Simulation summary

Calculations on Mn2Fe4Ge2C (Fmmm) with r²SCAN yield a density of 7.48 g/cm³ and a hydrostatic bulk modulus of 138 GPa. Calculations on Ca3 Ir1 Sr1 (C2/m) with r²SCAN yield a unscreened plasma energy of free electrons of 2.64 eV, a least unscreened plasma energy over polarisations of 2.46 eV, a lowest plasmon of 8.81 eV, a plasmonic quality −ε1/ε2 at 633 nm of 0.64, a sunlight absorbed by an opaque piece of 42 % and a daylight through a 10 nm film of 50 %. Calculations on the Vac(O) defect in Ge3 O4 (P42/mbc) (8g position, fractional coordinates 0.33, 0.83, 0.25, growth environment where the defect forms most readily) with r2SCAN with HSE06 band edges (remark: further charges may be stable) yield a formation energy with Fermi level in mid gap of 1.74 eV. With r²SCAN, we obtain for Fe5Si (P-3m1) a nearest neighbours (Fe–Fe) of 2.43 Å and a nearest neighbours (Fe–Si) of 2.47 Å. Calculations on Sb1 Ta2 Ti1 (Ama2) with r²SCAN yield a nearest neighbours (Ti–Ta) of 2.61 Å, a nearest neighbours (Ta–Ta) of 2.64 Å and a nearest neighbours (Ti–Sb) of 2.89 Å. With SOGGA, we obtain for Hg3ZnSeTe3 (Cm) a formation energy of -0.19 eV/atom. With HSE06+D3, we obtain for Mg1 O3 Sn2 (C2/m) (-3% biaxial strain parallel to (001), zero out-of-plane strain) a computed smallest direct gap of 2.493 eV, a hole mass (harmonic mean over directions) of 0.827 m_e, an energy relative to the unstrained cell of 17.02 meV/atom and a mean in-plane stress, positive in tension of -5.647 GPa. Calculations on Sm2Tl (Pmmn) with r²SCAN yield a wavelength (dip in reflectance) of 420 nm and a reflectance (dip in reflectance) of 43 %. Calculations on (C4H4N2)(C2I2F4) (P-1) with r2SCAN+rVV10 yield an energy above hull of 342 meV/atom, a cohesive energy of 4.40 eV/atom, a density of 2.84 g/cm³ and a formation energy with spin-orbit coupling of -0.423 eV/atom. With r²SCAN, we obtain for In1 Ir1 Zr2 (P4/mmm) a formation energy of -0.65 eV/atom. With r²SCAN, we obtain for ordered AlP0.5Sb0.5 (I-42d) a lowest optical phonon at the zone centre (negative if imaginary) of 91.25 cm⁻¹, a mean lattice thermal conductivity at 300 K of 30.53 W/(m K), a lattice thermal conductivity across the c axis at 300 K of 31.14 W/(m K), a lattice thermal conductivity along the c axis at 300 K of 29.31 W/(m K) and a mean lattice thermal conductivity at 300 K with a single isotope of each element of 30.93 W/(m K). With r²SCAN, we obtain for D88 Zr5Si3 a resistivity at 300 K (a) of 52 μΩ cm and a resistivity at 300 K (c) of 26 μΩ cm. Calculations on 1T-VS2 with r2SCAN+DMFT at 600 K, paramagnetic yield a mass enhancement by DMFT of 1.42, an electronic heat capacity coefficient γ by DMFT, per formula unit of 9.7 mJ/(mol K²), a largest instantaneous local moment along one axis by DMFT of 1.79 μB, a paramagnet's largest lasting local moment along one axis by DMFT of 0.41 μB and a gap of the paramagnet by DMFT of 0.0 eV. With r2SCAN+rVV10 with HSE06 band edges, we obtain for a C2/m AlNbO4(001)/P42/nmc ZrO2(101) junction a valence offset (film less substrate) of 0.197 eV and a conduction offset (film less substrate) of -0.380 eV. With r2SCAN+rVV10, we obtain for LaMg2Sb2 (I4/mmm) a nearest neighbours (Mg–Sb) of 2.87 Å and a nearest neighbours (La–Sb) of 3.49 Å. Calculations on Ag1 Nb1 O3 (R-3) with r²SCAN yield a volume of 13.5 Å³/atom. When Ag1 Nb1 O3 (Pbcm) is measured, the volume is 12.15 Å³/atom (292 K, diffraction). Calculations on Cu3AlSe4 (I-42m) with r²SCAN yield a reflectance (450 nm) of 9 %, a reflectance (550 nm) of 6 %, a reflectance (633 nm) of 9 % and a reflectance (650 nm) of 20 %. Calculations on Ni2 O14 P4 Si1 (C2/c) with HSE06 yield a computed least direct gap of 5.75 eV. Calculations on the H(i) defect in As2 O8 Zn3 (P21/c) (growth conditions giving the lowest defect formation energy) with r2SCAN with HSE06 band edges (remark: further charges may be stable) yield a formation energy with Fermi level in mid gap of 0.28 eV. With r2SCAN with HSE06 band edges, we obtain for the Ca(i) defect in sodalite-type Ca4Al6O13 (growth conditions giving the lowest defect formation energy) (remark: further charges may be stable) a formation energy with Fermi level at valence band top (charge +2) of -6.59 eV. Calculations on Ga6 In1 P4 Sb3 (Cm) (uniaxial [010] strain of +1.5%, laterally clamped) with r²SCAN yield a mean distance to the nearest neighbour of 2.443 Å, a shortest distance from P to its first shell of neighbours of 2.356 Å and a longest distance from P to its first shell of neighbours of 2.570 Å. Calculations on Cs2HgOsF6 (C2/m) with r²SCAN yield an energy above hull of 66 meV/atom, a cohesive energy of 3.74 eV/atom, a density of 5.55 g/cm³ and a formation energy with spin-orbit coupling of -2.220 eV/atom. With r2SCAN+rVV10, we obtain for a F-43m AlAs(100)/P4/nmm NdOCl(001) stack a work of separation of 0.70 J/m², a shortest distance across of 2.52 Å and an interface dipole of 0.99 eV. With r2SCAN+U, we obtain for NaUO2(CO3) (Pmn21) an electron density of states mass of 22 m_e, an effective density of conduction states at 300 K of 2.5e+21 per cm³, a distance to the next conduction band of its spin of 0.00 eV, a hole density of states mass of 24 m_e, an effective density of valence states at 300 K of 3e+21 per cm³ and a distance to the next valence band of its spin of 0.00 eV. With HSE06, we obtain for Ga1 N1 Zr2 (R-3m) a computed band gap of 0.00 eV. With r²SCAN, we obtain for AlB2-type MnB2 an absorption of a small sphere in water (400 to 700 nm) of 17 μm²/μm³ and an absorption of a small sphere in water (700 to 1350 nm) of 5.4 μm²/μm³. With r²SCAN, we obtain for Gd1 O4 Sr2 (Pbam) (temperature: 600 K) a lattice thermal conductivity within one 100 nm grain (a) of 1.9 W/(m K), a lattice thermal conductivity within one 100 nm grain (b) of 1.8 W/(m K) and a lattice thermal conductivity within one 100 nm grain (c) of 2.8 W/(m K). Calculations on Br1 O1 Ti1 (Pmmn) with r²SCAN yield a formation energy of -2.41 eV/atom. With PBEsol, we obtain for Mn1 Nb8 (I4/mmm) a lowest optical phonon at the zone centre (negative if imaginary) of 100.3 cm⁻¹. Calculations on Cd1 Cr1 O6 Pu1 (P-31c) with r2SCAN+U yield an electrons per atom (filled shells, Pu 5f) of 4.7, a band centre from the valence band top (filled shells, Pu 5f) of -2.86 eV, an electrons per atom (filled shells, O 2p) of 4.7 and a band centre from the valence band top (filled shells, O 2p) of -3.42 eV. With r²SCAN, we obtain for zinc-blende BP (F-43m) (-1% biaxial strain in the (110) plane) a lowest optical phonon at the zone centre (negative if imaginary) of 827.0 cm⁻¹, a mean lattice thermal conductivity at 300 K of 524.6 W/(m K) and a mean lattice thermal conductivity at 300 K with a single isotope of each element of 586.9 W/(m K). In experiments on unstrained BP (zincblende, F-43m), the thermal conductivity is 4.6 W/(cm K). Calculations on O2 Sr1 V1 (C2/m) with rMGGAC yield a net magnetic moment of 0.00 μB/atom.